Calculations on Pt3IrO8 in P63mc with r2SCAN yield a B0 of 148 GPa. Calculations on defect chalcopyrite ZnGa2Se4 in I-4 with r2SCAN yield a B0 of 44 GPa. In experiments on ZnGa2Se4 (defect stannite, I-42m), the bulk modulus is 47 GPa (powder, 300 K, high-pressure X-ray diffraction).